Simulation summary

Q: What does r²SCAN+rVV10 give for the (111) surface plane of TiSeS (F-43m, #216)?
A: The E_surf is 0.8 J/m².

Task: estimate the r²SCAN + spin-orbit coupling result for positive charge carriers (holes) in CuGa3P2Se2 (P-4m2, #115) (remark: The undoped crystal's own electrons and holes change the coefficient by 10 μV/K or more up to 10¹⁹ per cm³ at 900 K, and the second set's often at heavier doping and lower temperature too. Those values hang on the gap, and on giving electrons and holes the same relaxation time. r2SCAN usually makes a gap too narrow. HSE06 gives these bands a gap of 1.53 eV).
Answer: Seebeck coefficient α for a doping density of 1e+18/cm³ at 300 K 557 μV K⁻¹, Seebeck coefficient α for a doping density of 1e+19/cm³ at 300 K 362 μV K⁻¹, Seebeck coefficient α for a doping density of 1e+20/cm³ at 300 K 187 μV K⁻¹ and Seebeck coefficient α for a doping density of 1e+21/cm³ at 300 K 79 μV K⁻¹

Task: estimate the r2SCAN result for MnTi4N5 (I4/m, #87).
Answer: closest Ti–N contact distance 2.10 Å and closest Mn–N contact distance 2.11 Å

Q: What does r2SCAN give for La3NiGe3 (C2/m, #12)?
A: The closest Ni–Ge contact distance is 2.47 Å, the first-neighbor distance r(Ge–Ge) is 2.66 Å and the closest La–Ge contact distance is 3.06 Å.

Q: What does r2SCAN give for V2MoO8 (Cmm2, #35) (+2% (001) biaxial strain) (remark: doubtful: two programs disagree under PBEsol)?
A: The cell length c is 4.021 Å, the d_min(V–first shell) is 1.584 Å and the ε⊥ (normal to the (001) plane) is -2.970 %.
Experiment gives V2MoO8 (Cmm2) a = 3.62, b = 19.4, c = 4.13 Å (diffraction, on the paper's own axes).

Task: estimate the LDA result for Cs2CuCl3Br (I4mm, #107).
Answer: N(E) within ~0.2 eV of EF 0.502 states/eV per atom

Task: estimate the r²SCAN+rVV10 shifted to the HSE06 gap result for (NO)(BrF4) (I4cm, #108).
Answer: n(E ⊥ c) at 589 nm 1.78 and real part of the refractive index for E ∥ c at 589 nm 1.95

Task: estimate the r2SCAN result for Y2In (P6_3/mmc, #194).
Answer: imaginary part of the interband dielectric function at 3 eV 11 and imaginary part of the interband dielectric function at 5 eV 5.8

Task: estimate the r²SCAN+rVV10 result for ThP2S6 (P4_2/m, #84) (at T = 300 K).
Answer: wavenumber below which modes carry 50% of the heat in a polycrystal with 100 nm grains 34 cm-1 and wavenumber below which modes carry 90% of the heat in a polycrystal with 100 nm grains 173 cm-1

Task: estimate the HSE06 result for K2BeTe2 (Ibam, #72).
Answer: calculated energy gap 3.3 eV

Q: What does G0W0@r²SCAN give for spinel HgIn2S4 (at the r2SCAN geometry)?
A: The calculated energy gap is 1.5 eV.
In experiments on it, the band gap is 2.0 eV (spinel).

Q: What does r²SCAN+U give for CaPd3V4O12 (R-3, #148)?
A: The reflectance at 450 nm is 25 %, the reflectance at 550 nm is 26 %, the reflectance at 633 nm is 25 % and the reflectance at 650 nm is 26 %.

Q: What does r2SCAN give for Hf4AuInN2 (P-6m2, #187)?
A: The bare plasma frequency ωpl is 3.68 eV, the √⟨v_F²⟩ is 5.33 ×10⁵ m/s, the product of resistivity and mean free path is 20.3 ×10⁻¹⁶ Ω m², the lowest free-carrier plasma energy is 2.43 eV, the plasma frequency along the direction where it is highest is 4.16 eV and the best-axis ρλ is 16.0 ×10⁻¹⁶ Ω m².

Task: estimate the r²SCAN+rVV10 result for a Fd-3m ZnGa2O4 (111)/Cm InGa3N4 (010) [wurtzite (11-20)] stack.
Answer: work of separation W_sep 2.03 J/m², minimum distance across the interface d_min 1.83 Å and interface dipole barrier -0.959 eV

Task: estimate the r²SCAN+rVV10 with HSE06 band edges result for a P6_3/mmc Be (0001)/P4_12_12 SiO2 (101) stack (remark: this method failed a lab check: a barrier's change between two metals on one substrate).
Answer: n-type Schottky barrier 2.87 eV and p-type Schottky barrier 4.69 eV

Q: What does r2SCAN give for TaWMo (Fmm2, #42)?
A: The calculated energy gap including spin-orbit interaction is 0.00 eV.